{"compound": "cesium strontium chloride", "space_group": "Pm-3m", "system": "using the CsCdCl3 cell parameters", "method": "PBEsol", "remark": "doubtful", "hole effective mass m_h* harmonically averaged over directions [m₀]": 0.766}
{"compound": "Pb2NH", "space_group": "R-3m", "method": "PBEsol", "lowest optical phonon frequency at Γ (imaginary shown as negative) [cm^-1]": -227.0}
{"compound": "A15 Nb3Ga", "space_group": "Pm-3n", "method": "r2SCAN+SOC", "density of states N(E) averaged over approximately E_F ± 0.2 eV [states/eV per atom]": 1.365}
{"compound": "RhSrLi6", "space_group": "R-3m", "method": "r2SCAN", "highest Γ-point phonon frequency without LO–TO splitting [cm^-1]": 414, "lowest optical phonon frequency [cm^-1]": 52, "Sr vibrational wavenumber (in phase with its own images) [cm^-1]": 57}
{"compound": "CsPbClBr2", "space_group": "P4/mmm", "method": "SevenNet-l3i5 (machine-learned potential)", "Hill shear modulus [GPa]": 7.87, "E_Hill [GPa]": 20.71, "elastic tensor component C11 [GPa]": 42.47, "elastic tensor component C12 [GPa]": 6.92, "elastic tensor component C13 [GPa]": 6.55, "elastic tensor component C33 [GPa]": 43.22}
{"compound": "Cu2RhIr", "space_group": "P3m1", "method": "PBEsol", "lowest optical phonon frequency at Γ (imaginary shown as negative) [cm^-1]": 81.58, "phonon-limited in-plane resistivity ρ_ab at 300 K [micro-ohm cm]": 11.98, "ρ_c (phonon-limited, 300 K) [micro-ohm cm]": 12.84, "electron-phonon coupling constant λ": 0.313, "electron mean free path λ (300 K) [nm]": 6.927}
{"compound": "RuCrBa2O6", "space_group": "Fm-3m", "method": "r2SCAN+U", "density ρ [g/cm³]": 6.90}
{"compound": "Nd2Rh2CuGe3", "space_group": "Amm2", "method": "r2SCAN", "formation enthalpy [eV per atom]": -0.9}
{"compound": "cubic potassium antimonide", "method": "PBEsol", "remark": "doubtful", "average electronic part of the relative permittivity": 7.100, "long-wavelength refractive index n_∞ averaged over polarisation directions": 2.665}
{"compound": "orthorhombic FeGaO3", "space_group": "Pna21", "experiment": "saturation moment per atom = 0.09 μB (orthorhombic Pc2_1n, ceramic, 5 K, vibrating sample magnetometry)", "method": "r2SCAN", "total magnetic moment per atom [μB per atom]": 0.0}
{"compound": "Rh3TeS", "space_group": "R3", "method": "r2SCAN", "density ρ [g/cm³]": 8.82, "formation energy with respect to competing phases [meV/atom]": 119, "atomization energy per atom [eV per atom]": 4.59, "electronic density of states at the Fermi level N(E_F) [per eV per atom]": 0.66}
{"compound": "manganese sesquioxide", "space_group": "R-3", "experiment": "Mn2O3 (Pbca): ordered moment = 4.2 μB (for Mn, 2 K, neutron powder diffraction)", "method": "r2SCAN", "maximum local magnetic moment [Bohr magnetons]": 3.91, "μ_0M_s [T]": 0.00, "energy gain of the FM state over the most stable alternative spin configuration [meV per magnetic atom]": -80}
{"compound": "cubic InSc3", "experiment": "InSc3 (P63/mmc): volume = 23.13 Å³/atom (diffraction)", "method": "r2SCAN", "average volume per atom [A^3/atom]": 23}
{"compound": "Ti6NbN7", "space_group": "R-3m", "system": "-0.75% uniaxial strain along [0001]", "method": "PET-MAD-S 1.6 (machine-learned potential)", "strain energy [meV/atom]": 0.431, "uniaxial stress σ (positive in tension) [GPa]": -1.981}
{"compound": "V2CsF7", "space_group": "C2", "method": "r2SCAN+U", "density ρ [g/cm³]": 3.70, "formation energy with respect to competing phases [meV/atom]": 66}
{"compound": "indium(III) phosphide", "experiment": "volume = 25.41 Å³/atom (diffraction)", "method": "PET-OMat-S+D3(BJ) (machine-learned potential)", "average volume per atom [A^3/atom]": 26}
{"compound": "Bi2LaO4Br", "space_group": "P4/mmm", "method": "r2SCAN", "computed band-gap energy [eV]": 1.6}
{"compound": "ZnMgPb3Te5", "space_group": "R3m", "method": "HSE06", "computed band-gap energy [eV]": 1.5}
{"compound": "Mg2Be2P2S", "space_group": "R-3m", "method": "r2SCAN", "total magnetic moment per atom [μB per atom]": 0.0}
{"compound": "copper", "system": "uniaxial strain ε = +3% along [111]", "experiment": "unstrained Cu (Fm-3m): band gap = 0 eV (a metal, no gap)", "method": "PBE", "computed band-gap energy [eV]": 0.0}
{"compound": "Co5Li2F12", "space_group": "P-1", "method": "PBE", "density ρ [g/cm³]": 4.03, "formation energy with respect to competing phases [meV/atom]": 34, "atomization energy per atom [eV per atom]": 4.17}
{"compound": "α′-InAg3", "space_group": "Pm-3m", "system": "at 2.5 gigapascals", "experiment": "InAg3 (Pm-3m) at ambient pressure: a = 4.144 Å (diffraction)", "method": "PBEsol", "cell parameter a [Å]": 4.108, "density ρ [g/cm³]": 10.50, "mean nearest-neighbor separation [Å]": 2.905, "distance from silver to the closest atom in its first coordination shell [Å]": 2.905, "distance from silver to the furthest atom in its first coordination sphere [Å]": 2.905, "volumetric strain [%]": -2.303}
{"compound": "BaCaCdBiAs", "space_group": "Cmc21", "method": "HSE06 with spin-orbit coupling", "HSE06 valence-band-edge Rashba constant [eV Å]": 0.80, "overall single-axis fraction of the CBM spin texture (HSE06) [%]": 96, "difference between the minimum direct gap and the fundamental gap (HSE06+SOC) [eV]": 0.01, "HSE06-calculated overall uniaxial share of spin polarisation at the valence band edge [%]": 57, "valley splitting at the valence band maximum (HSE06) [meV]": 0.000}
{"compound": "BaSbS2I", "space_group": "Cmcm", "method": "r2SCAN", "formation enthalpy [eV per atom]": -1.3}